Crystal; Space group; Case; Theory; Remark; Result; expt.
RbAgSnBr4; P21/m; -; r2SCAN+rVV10; -; ΔH_f -1.00 eV/atom; -
PbAu2O5; C2/c, no. 15; -; r2SCAN+rVV10; -; "density ρ 10.57 g/cc; formation energy with respect to competing phases 146 meV per atom; cohesive energy 3.53 eV/atom"; -
junction between Ga0.8125Al0.1875N and In0.125Al0.625Ga0.25N, coherently strained to (0001)-oriented Ga0.8125Al0.1875N; -; -; HSE06 with spin–orbit coupling; this method failed a lab check: barrier for holes; valence band offset E_v(Ga0.8125Al0.1875N) − E_v(In0.125Al0.625Ga0.25N) 0.127 eV; -
NaUO4; R-3m, no. 166; -; HSE12s; -; V/N 13.2 Å³ per atom; volume 13.28 Å³/atom (diffraction)
InGa4P5; Imm2, no. 44; -; GAM; -; V/N 21.9 Å³ per atom; -
Mg3ZnO4; Cm; N on O's site, site 2a at 0.3 0 0.3; r2SCAN with HSE06 band edges; -; "unpaired-electron count n_unp at a net charge of +2 1; unpaired-electron count n_unp at a net charge of +1 2; unpaired-electron count n_unp at a net charge of 0 1; unpaired-electron count n_unp at a net charge of -1 0.00"; -
Heusler Co2FeGe(111) surface; Fm-3m, no. 225; terminated by a half-occupied layer of Ge, with Co beneath; r2SCAN; -; mean of the two principal surface stresses (tension positive) 2.6 N/m; -
KNO2; P21/c; -; HSE06; -; calculated E_g (direct) 4.56 eV; -
CaLaRh4; F-43m, no. 216; -; r2SCAN; -; "ω_p 4.32 eV; square root of the mean-square Fermi velocity 4.38 ×10⁵ m/s; interconnect figure of merit ρλ 12.4 ×10⁻¹⁶ Ω m²"; -
TlFe2PdBr8; Cm, no. 8; -; r2SCAN+U+rVV10; -; net magnetization 0.22 T; -
cubic HfO2(110)/cubic Lu2O3(110) heterojunction; -; -; r2SCAN+rVV10 with HSE06 band edges; -; "valence band offset E_v(HfO2) − E_v(Lu2O3) 0.48 eV; conduction band offset E_c(HfO2) − E_c(Lu2O3) 0.20 eV"; -
YAu2Zn2Ga2; R-3m, no. 166; -; r2SCAN; -; "C_abs/V of a small sphere in water (400–700 nm) 17 μm²/μm³; C_abs/V of a small sphere in water (700–1350 nm) 4.9 μm²/μm³"; -
RbLiS; P4/nmm; -; HSE06; -; "calculated E_g (direct) 3.90 eV; calculated E_gap with SO coupling 3.81 eV"; -
GaAs/AlP0.8125Sb0.1875 on GaAs(001); -; -; HSE06 with spin–orbit coupling; -; "valence band offset E_v(GaAs) − E_v(AlP0.8125Sb0.1875) 0.449 eV; calculated energy gap of GaAs 1.30 eV; calculated energy gap of AlP0.8125Sb0.1875 1.52 eV"; -
SrCoO3; C2221, no. 20; -; r2SCAN+U; -; ⟨μ_spin(Co)⟩ including induced moments 1 μ_B; -
Co2NiCuAl4; Amm2, no. 38; -; AM05; -; calculated E_gap 0.00 eV; -
TlLaI; P4/nmm; -; HSE06+D3; -; V/N 30.6 Å³ per atom; -
Ti3TaC; C2/m; -; r2SCAN; -; "ω_p 2.49 eV; square root of the mean-square Fermi velocity 1.81 ×10⁵ m/s; interconnect figure of merit ρλ 16.1 ×10⁻¹⁶ Ω m²; minimum unscreened plasma frequency 2.14 eV; Drude plasma energy (maximum over directions) 2.80 eV; ρλ product along the best axis 13.5 ×10⁻¹⁶ Ω m²"; -
TiMo2Si2C5; P3m1, no. 156; -; LDA; -; ΔH_f 0.12 eV/atom; -
1L-GaSe/Cu(100); -; -; r2SCAN+rVV10; -; "work of separation without relaxation 0.693 J m-2; interfacial separation d_int 2.419 Å; WF of the contact 4.631 eV; vacuum-level shift ΔE_vac upon sheet adsorption -0.573 eV"; -
Pb2Ge2SeTe3; R-3m; -; PBEsol; -; "G_H 34.64 GPa; VRH-averaged elastic modulus E 84.86 GPa; single-crystal elastic constant C11 93.44 GPa; single-crystal elastic constant C12 20.13 GPa; single-crystal elastic constant C13 38.54 GPa; single-crystal elastic constant C33 81.76 GPa"; -
ZrPd14Bi; P4/mmm, no. 123; -; HSE06; -; electronic density of states near the Fermi level (within about 0.4 eV) 0.603 states/eV per atom; -
Sc3TlN; Pm-3m, no. 221; -; r2SCAN; -; "signed spin polarisation of the current (majority +, minority −) 0.00 %; ħω_p (minimum over directions) 2.92 eV; highest Drude plasma frequency along any direction 2.92 eV; resistivity × mean free path (ρλ) 20.3 10⁻¹⁶ Ω m²; ρλ figure of merit along the optimum axis 20.3 10⁻¹⁶ Ω m²; ρ_0λ along the worst transport axis 20.3 10⁻¹⁶ Ω m²"; -
CsHf6(CN2)2F21; C2/m, no. 12; -; r2SCANh; -; calculated E_gap 4.79 eV; -